According to HSE06 with spin–orbit coupling, hole transport in cubic double perovskite Sr$_2$GaSbO$_6$ has a Seebeck coefficient (1e+18 cm⁻³ doping, 300 K) of 706 μV/K, a Seebeck coefficient (1e+19 cm⁻³ doping, 300 K) of 508 μV/K, a Seebeck coefficient (1e+20 cm⁻³ doping, 300 K) of 313 μV/K and a Seebeck coefficient (1e+21 cm⁻³ doping, 300 K) of 138 μV/K. At the MS2 level, zircon-type lutetium phosphate (I4$_1$/amd) shows a calculated lowest direct bandgap of 6.48 eV. Experimentally, it has a band gap of 8.27 eV (approximate value). According to LDA, the (111) surface of Se (Pm-3m) (12.9 Å film) has a surface energy σ of 0.6 J m⁻². In experiments on Se (P3121), the mean surface energy is 0.291 J/m² (sessile drop). According to LDA, cubic ordered FeAl$_{1.5}$Ga$_{0.5}$ (Fd$\bar{3}$m) (remark: doubtful: it includes the strain energy of another functional's geometry) has a formation energy from the elements of -0.4 eV atom⁻¹. At the r²SCAN with spin–orbit coupling level, Na6WP4 (P63mc) shows an electronic band gap at the r2SCAN+SOC level of 1.44 eV. According to r²SCAN, tetragonal Ba$_2$Rh$_3$AgSn$_4$ (P$\bar{4}$m2) has an orbital-resolved DOS at E$_F$ for Ba 5d (eV⁻¹ per Ba atom) of 0.57, an orbital-resolved DOS at E$_F$ for Rh 4d (eV⁻¹ per Rh atom) of 0.73, an orbital-resolved DOS at E$_F$ for Ag 4d (eV⁻¹ per Ag atom) of 0.081, an orbital-resolved DOS at E$_F$ for Sn 5s (eV⁻¹ per Sn atom) of 0.052 and an orbital-resolved DOS at E$_F$ for Sn 5p (eV⁻¹ per Sn atom) of 0.58. According to r²SCAN+rVV10, Na3Sr2YbBi3 (Amm2) has a density of states at the Fermi level of 0.089 per eV per atom. According to PBEsol, trigonal MgCd$_3$Zn$_2$Se$_6$ (P3m1) has a hole effective mass (harmonic mean over directions) of 0.281 m0, an isotropic shear modulus μ (Hill approximation) of 17.18 GPa, an E$_{VRH}$ of 46.61 GPa, a single-crystal elastic constant C11 of 76.19 GPa and a single-crystal elastic constant C12 of 43.22 GPa. According to r²SCAN, hexagonal Cs$_3$ReF$_8$ (P6$_3$mc) has a splitting between the top valence band and the next same-spin band of 0.00 eV and an energy offset to the valence-band maximum of the other spin channel of 1.31 eV. According to r²SCAN, Ti$_2$PbC MAX phase has a formation energy from the elements of -0.7 eV atom⁻¹. According to r²SCAN, Ce2PoO2 (I4/mmm) has an electron effective mass of 1.50 m0. According to r²SCAN, tetragonal MgFePt$_6$ (P4/mmm) has a bulk modulus B$_0$ of 225 GPa. According to TPSS, rhombohedral Li$_7$TaO$_6$ (R3) (+4.5% shear strain between [11-20] and [1-100]) has a calculated lowest direct bandgap of 4.905 eV. At the HISS level, paramelaconite (Cu$_4$O$_3$) (on the r2SCAN structure) shows a calculated band gap E$_g$ of 3.4 eV. Experiment gives Cu4O3 (I41/amd) a band gap of 1.34 eV (film, UV-visible transmission). At the r²SCAN+rVV10 level, Pnnm FeAs2(010) on Pbam Bi2Al4O9(010) shows a work per unit area to separate the interface into two free surfaces of 0.37 J m⁻², a shortest nearest-neighbour distance across the interface of 1.72 Å and an interface dipole of 0.96 eV. At the r²SCAN+U level, monoclinic Fe$_3$(P$_2$O$_7$)$_2$ (P2$_1$/c) shows a d$_{NN}$(P–O) of 1.49 Å and a d$_{NN}$(Fe–O) of 1.93 Å. According to r²SCAN, orthorhombic CaLuO(BO$_3$) (Pnma) has a cell volume per atom of 12 Å3/atom. At the r²SCAN level, La2PdAl10 (I4/mmm) shows a reflectance dip wavelength of 460 nm and a reflectance R(λ$_{dip}$) of 58 %. According to r²SCAN with spin–orbit coupling, monoclinic CsVP$_2$O$_7$ (P2$_1$/c) has an orbital moment μ$_L$ of V for b-axis magnetisation of -0.030 μ_B. According to HSE06, hexagonal UHCl$_2$ (P6$_3$/mmc) has a calculated bandgap in the monolayer limit of 2.50 eV. According to HSE06 with spin–orbit coupling, conduction-band electrons in stannite-type copper zinc silicon selenide has a (PF/τ)_max (300 K, abs(S) ≥ 100 μV/K) of 1.5 ×10¹⁰ W/(m K² s), a (PF/τ)_max (600 K, abs(S) ≥ 100 μV/K) of 4.9 ×10¹⁰ W/(m K² s) and a (PF/τ)_max (900 K, abs(S) ≥ 100 μV/K) of 26 ×10¹⁰ W/(m K² s). According to r²SCAN, SrInPaO5 (C2/c) has a m$_e$* at 15° from the (100) plane normal of 0.63 m0, an electron effective mass at 15° from the c axis of 0.70 m0 and a conduction-band effective mass along b of 0.71 m0. At the r²SCAN level, monoclinic La$_2$Fe$_2$Ge$_2$C (C2/m) shows a V$_{zz}$ at the La nucleus of -4.48 ×10²¹ V/m², a (V$_{xx}$ − V$_{yy}$)/V$_{zz}$ at the La site of 0.72, a magnitude of the La quadrupole coupling constant of 22.3 MHz, a frequency of the uppermost La NQR line of 4.52 MHz, a V$_{zz}$ at the Fe nucleus of -4.40 ×10²¹ V/m² and a (V$_{xx}$ − V$_{yy}$)/V$_{zz}$ at the Fe site of 0.51. At the optB86b-vdW level, PoSe3 (P-3m1) shows an exfoliation energy of 24.5 meV Å⁻². At the r²SCAN+U level, NaCrF4 (P21/c) shows a formation energy from the elements of -3.1 eV atom⁻¹. At the HSE06, on the structure from r²SCAN, of the electrons alone, at long wavelengths level, orthorhombic ScSbO$_3$ (Pnma) shows an optical birefringence from the HSE06 hybrid functional of 0.103 and a n (HSE06) of 2.300. According to PBEsol, monoclinic Zn$_4$AsPN$_6$ (Cm) (+2% biaxial strain in the (010) plane) has a min. optical phonon freq. at Γ (imag. as negative) of 121.5 cm-1, a mean high-frequency relative permittivity of 6.032 and an orientationally averaged refractive index in the long-wavelength limit of 2.456. At the r²SCAN level, Y2Cu3Ag (P4mm) shows a cell volume per atom of 18 Å3/atom. According to r²SCAN+U, tetragonal NdMnO$_4$ (I4$_1$/amd) has an electron DOS mass m$_{de}$ of 10 m0, an effective density of states in the conduction band at 300 K of 8.3e+20 cm^-3, an energy offset of the next same-spin conduction band of 0.33 eV, a m$_h$* of 3.7 m0, a hole DOS effective mass of 8.0 m0 and a N$_v$ at 300 K of 5.6e+20 cm^-3. According to r²SCAN, a (10$\bar{1}$0)-oriented surface of hexagonal lanthanum fluorocarbonate (P$\bar{6}$2m) (top layer O, then C) has a surface energy σ of 0.6 J m⁻². According to r²SCAN, Ba2Au3Ga6 (P-62m) has a number of electrons in occupied 4p states per Ga atom of 2.2 and a centroid of the occupied Ga 4p PDOS (E$_F$ = 0) of -3.01 eV. At the HSE06 level, the point defect Hf$_{\mathrm{Sc}}^{0}$ in tetragonal ScHfCu (I4mm) (27-atom cell) shows an electronic density of states near the Fermi level (within about 0.4 eV) of 0.860 states/eV per atom.